DFT results

Cs3RbPd2C4 (#8) by PET-OMAD-S (machine-learned potential) → arithmetic mean of the Voigt and Reuss shear moduli 11.86 GPa, modulus of elasticity (Hill average) 31.68 GPa, maximum zone-centre phonon frequency ω_max of the modelled cell 1817 1/cm, mixing energy relative to Rb2PdC2 and Cs2PdC2 in the P-3m1 structure 2.358 meV per atom, polycrystalline Poisson's ratio ν (Hill average) 0.335, polycrystalline longitudinal sound velocity 3.267 km s⁻¹
TlGaPAs (R3m) by PET-OMAD-S (machine-learned potential) → arithmetic mean of the Voigt and Reuss shear moduli 29.86 GPa, modulus of elasticity (Hill average) 76.50 GPa, elastic modulus C11 105.0 GPa, elastic modulus C12 38.53 GPa, elastic modulus C13 29.97 GPa, elastic modulus C33 117.1 GPa
TiNiGeSi (Pmn21) by PET-OMat-S (machine-learned potential) → arithmetic mean of the Voigt and Reuss shear moduli 47.73 GPa, modulus of elasticity (Hill average) 127.8 GPa
Ti7Nb2 (P-6m2) by PET-OMat-S (machine-learned potential) → arithmetic mean of the Voigt and Reuss shear moduli 42.27 GPa, modulus of elasticity (Hill average) 113.3 GPa, elastic modulus C11 203.5 GPa, elastic modulus C12 95.45 GPa, elastic modulus C13 57.57 GPa, elastic modulus C33 231.4 GPa
Ba3PbMn4O12 (#164) by PET-OMat-S (machine-learned potential) (remark: not the ground state) → arithmetic mean of the Voigt and Reuss shear moduli 64.81 GPa, modulus of elasticity (Hill average) 162.2 GPa, elastic modulus C11 201.7 GPa, elastic modulus C12 70.67 GPa, elastic modulus C13 45.24 GPa, elastic modulus C33 252.4 GPa
SrGaSiH (#156) by PBEsol → arithmetic mean of the Voigt and Reuss shear moduli 45.20 GPa, modulus of elasticity (Hill average) 106.7 GPa, elastic modulus C11 154.0 GPa, elastic modulus C12 35.87 GPa, elastic modulus C13 24.52 GPa
Al4SbAs3 (#215) by PET-OMAD-S (machine-learned potential) → arithmetic mean of the Voigt and Reuss shear moduli 34.09 GPa, modulus of elasticity (Hill average) 86.46 GPa, maximum zone-centre phonon frequency ω_max of the modelled cell 374.9 1/cm, mixing energy relative to AlAs and AlSb in the F-43m structure 21.96 meV per atom, polycrystalline Poisson's ratio ν (Hill average) 0.268, HV (empirical estimate) 5.148 GPa
CdTe (#180) by r2SCAN → arithmetic mean of the Voigt and Reuss shear moduli 18.14 GPa, modulus of elasticity (Hill average) 47.71 GPa, polycrystalline Poisson's ratio ν (Hill average) 0.315, polycrystalline longitudinal sound velocity 3.259 km s⁻¹, polycrystalline transverse sound velocity 1.694 km s⁻¹, Debye temperature (elastic) 178.7 K; vs lab value: CdTe (F-43m): shear modulus 14.2 GPa; CdTe (sphalerite, F-43m): Debye temperature 158 K (best fit to thermal property data); CdTe (zincblende, F-43m): Young's modulus 37 GPa, Poisson's ratio 0.41, longitudinal speed of sound 3.4 km/s (300 K), transverse speed of sound 1.7 km/s (300 K)
chalcopyrite LiGaTe2 (#122) by PBEsol → arithmetic mean of the Voigt and Reuss shear moduli 12.40 GPa, modulus of elasticity (Hill average) 32.63 GPa, elastic modulus C11 40.68 GPa, elastic modulus C12 20.07 GPa, elastic modulus C13 25.89 GPa
cubic Cs2AgSbCl6 by PBEsol → arithmetic mean of the Voigt and Reuss shear moduli 10.69 GPa, modulus of elasticity (Hill average) 28.76 GPa, elastic modulus C11 49.84 GPa, elastic modulus C12 21.50 GPa, elastic modulus C44 8.84 GPa
Pb3Se2Te (#164) by PET-OMAD-S (machine-learned potential) → arithmetic mean of the Voigt and Reuss shear moduli 24.14 GPa, modulus of elasticity (Hill average) 61.39 GPa, elastic modulus C11 75.24 GPa, elastic modulus C12 23.70 GPa, elastic modulus C13 35.90 GPa, elastic modulus C33 61.73 GPa
Ba2NCl (#166) by LDA → arithmetic mean of the Voigt and Reuss shear moduli 21.54 GPa, modulus of elasticity (Hill average) 56.73 GPa, elastic modulus C11 76.56 GPa, elastic modulus C12 33.73 GPa, elastic modulus C13 39.00 GPa
SiGe (P-3m1) by PBEsol → arithmetic mean of the Voigt and Reuss shear moduli 53.03 GPa, modulus of elasticity (Hill average) 130.6 GPa, elastic modulus C11 159.3 GPa, elastic modulus C12 49.93 GPa, elastic modulus C13 31.53 GPa, elastic modulus C33 185.4 GPa
Ga3PAsSb (#156) by PBEsol (remark: doubtful) → arithmetic mean of the Voigt and Reuss shear moduli 36.82 GPa, modulus of elasticity (Hill average) 92.94 GPa, elastic modulus C11 116.5 GPa, elastic modulus C12 43.53 GPa, elastic modulus C13 32.58 GPa, elastic modulus C33 136.0 GPa
Ge2Si (#141) by PET-OMAD-S (machine-learned potential) → arithmetic mean of the Voigt and Reuss shear moduli 43.02 GPa, modulus of elasticity (Hill average) 107.5 GPa, elastic modulus C11 137.0 GPa, elastic modulus C12 27.22 GPa, elastic modulus C13 50.76 GPa, elastic modulus C33 112.1 GPa
zinc-blende InSb (F-43m) by PBE → arithmetic mean of the Voigt and Reuss shear moduli 19.48 GPa, modulus of elasticity (Hill average) 49.79 GPa, elastic modulus C11 55.00 GPa, elastic modulus C12 28.56 GPa, elastic modulus C44 25.27 GPa, polycrystalline Poisson's ratio ν (Hill average) 0.278; vs lab value: shear modulus 22.1 GPa (isotropic average of measured elastic constants), Young's modulus 61.9 GPa (zincblende, isotropic polycrystal average), C11 68.47 GPa (zincblende, 298 K), C12 36.5 GPa (single crystal, 298 K, adiabatic), C44 30.2 GPa (cubic, single crystal, 298 K), Poisson's ratio 0.298 (isotropic average of measured elastic constants)
Ti2TaRu3 (#123) by PBEsol → arithmetic mean of the Voigt and Reuss shear moduli 100.9 GPa, modulus of elasticity (Hill average) 266.1 GPa, elastic modulus C11 390.0 GPa, elastic modulus C12 147.6 GPa, elastic modulus C13 180.6 GPa, elastic modulus C33 398.0 GPa
antifluorite Na2S (Fm-3m), +2% biaxial strain in the (001) plane by PBEsol → arithmetic mean of the Voigt and Reuss shear moduli 17.67 GPa, modulus of elasticity (Hill average) 43.31 GPa, energy difference ΔE with respect to the unstrained lattice 3.089 meV per atom, avg. in-plane stress (+ = tension) 1.192 GPa, polycrystalline Poisson's ratio ν (Hill average) 0.226
Mg4Ag4SbAs3 (#215) by PBEsol → arithmetic mean of the Voigt and Reuss shear moduli 15.78 GPa, modulus of elasticity (Hill average) 44.15 GPa, maximum zone-centre phonon frequency ω_max of the modelled cell 230.0 1/cm, polycrystalline Poisson's ratio ν (Hill average) 0.399, polycrystalline longitudinal sound velocity 3.992 km s⁻¹, polycrystalline transverse sound velocity 1.636 km s⁻¹
In2SbAs (#115) by PBEsol → arithmetic mean of the Voigt and Reuss shear moduli 22.03 GPa, modulus of elasticity (Hill average) 57.39 GPa, maximum zone-centre phonon frequency ω_max of the modelled cell 196.7 1/cm, mixing energy relative to InAs and InSb in the F-43m structure 21.21 meV per atom, polycrystalline Poisson's ratio ν (Hill average) 0.303, polycrystalline longitudinal sound velocity 3.716 km s⁻¹
VZrTi2N4 (#123) by PET-OMat-S (machine-learned potential) → arithmetic mean of the Voigt and Reuss shear moduli 139.5 GPa, modulus of elasticity (Hill average) 352.6 GPa, elastic modulus C11 439.8 GPa, elastic modulus C12 209.4 GPa, elastic modulus C13 120.8 GPa, elastic modulus C33 462.5 GPa
chalcopyrite CdGeP2 (#122) by PET-OMAD-S (machine-learned potential) → arithmetic mean of the Voigt and Reuss shear moduli 33.31 GPa, modulus of elasticity (Hill average) 86.52 GPa, elastic modulus C11 105.2 GPa, elastic modulus C12 58.14 GPa, elastic modulus C13 56.24 GPa, elastic modulus C33 94.17 GPa
ZnO (#216), under biaxial strain of +2.25% in the (001) plane by PBEsol → arithmetic mean of the Voigt and Reuss shear moduli 39.23 GPa, modulus of elasticity (Hill average) 107.6 GPa, energy difference ΔE with respect to the unstrained lattice 3.032 meV per atom, polycrystalline Poisson's ratio ν (Hill average) 0.372, polycrystalline longitudinal sound velocity 5.810 km s⁻¹; vs lab value: unstrained ZnO (P63mc): Young's modulus 129 GPa (approximate, value used for microwire); unstrained ZnO (wurtzite, P63mc): shear modulus 45 GPa, Poisson's ratio 0.353 (single crystal, average computed from measured stiffnesses); unstrained ZnO (zincite, P63mc): longitudinal speed of sound 6.4 km/s
CaC2-type BaO2 by LDA → arithmetic mean of the Voigt and Reuss shear moduli 43.99 GPa, modulus of elasticity (Hill average) 113.6 GPa, elastic modulus C11 151.9 GPa, elastic modulus C12 85.75 GPa, elastic modulus C13 38.95 GPa
TiTaN (P3m1) by PET-OMat-S (machine-learned potential) → arithmetic mean of the Voigt and Reuss shear moduli 102.2 GPa, modulus of elasticity (Hill average) 265.5 GPa, elastic modulus C11 404.8 GPa, elastic modulus C12 134.3 GPa, elastic modulus C13 124.2 GPa, elastic modulus C33 410.9 GPa
2H-AgGaO2 by PET-OMAD-S (machine-learned potential) → arithmetic mean of the Voigt and Reuss shear moduli 45.59 GPa, modulus of elasticity (Hill average) 124.0 GPa, elastic modulus C11 232.7 GPa, elastic modulus C12 84.99 GPa, elastic modulus C13 77.98 GPa, elastic modulus C33 418.6 GPa
Mg4Tl3Ag (#229) by PET-OMAD-S (machine-learned potential) → arithmetic mean of the Voigt and Reuss shear moduli 12.17 GPa, modulus of elasticity (Hill average) 33.49 GPa, maximum zone-centre phonon frequency ω_max of the modelled cell 209.7 1/cm, mixing energy relative to MgTl and MgAg in the Pm-3m structure 43.56 meV per atom, polycrystalline Poisson's ratio ν (Hill average) 0.376
marcasite FeTe2 by PET-OMAD-S (machine-learned potential) → arithmetic mean of the Voigt and Reuss shear moduli 66.22 GPa, modulus of elasticity (Hill average) 163.6 GPa, polycrystalline Poisson's ratio ν (Hill average) 0.235, polycrystalline longitudinal sound velocity 4.785 km s⁻¹, polycrystalline transverse sound velocity 2.816 km s⁻¹, Debye temperature (elastic) 338.9 K
wurtzite MgSe by PBE → arithmetic mean of the Voigt and Reuss shear moduli 15.75 GPa, modulus of elasticity (Hill average) 42.32 GPa, elastic modulus C11 67.98 GPa, elastic modulus C12 37.28 GPa, elastic modulus C13 31.72 GPa
Pb4SeS3 (Pm-3m) by PET-OMAD-S (machine-learned potential) → arithmetic mean of the Voigt and Reuss shear moduli 24.62 GPa, modulus of elasticity (Hill average) 63.99 GPa, maximum zone-centre phonon frequency ω_max of the modelled cell 100.6 1/cm, mixing energy relative to PbSe and PbS in the Fm-3m structure 8.498 meV per atom, polycrystalline Poisson's ratio ν (Hill average) 0.300, polycrystalline longitudinal sound velocity 3.304 km s⁻¹
Mg2Cu3O5 (Imm2) by SevenNet-0 (machine-learned potential) → arithmetic mean of the Voigt and Reuss shear moduli 18.40 GPa, modulus of elasticity (Hill average) 51.06 GPa, polycrystalline Poisson's ratio ν (Hill average) 0.388, polycrystalline longitudinal sound velocity 4.567 km s⁻¹, polycrystalline transverse sound velocity 1.958 km s⁻¹, Debye temperature (elastic) 295.8 K
Cu3AlIn2O6 (#12) by PET-OMAD-S (machine-learned potential) → arithmetic mean of the Voigt and Reuss shear moduli 53.76 GPa, modulus of elasticity (Hill average) 143.7 GPa, maximum zone-centre phonon frequency ω_max of the modelled cell 689.1 1/cm, mixing energy relative to CuAlO2 and CuInO2 in the R-3m structure 24.90 meV per atom, polycrystalline Poisson's ratio ν (Hill average) 0.337, polycrystalline longitudinal sound velocity 5.979 km s⁻¹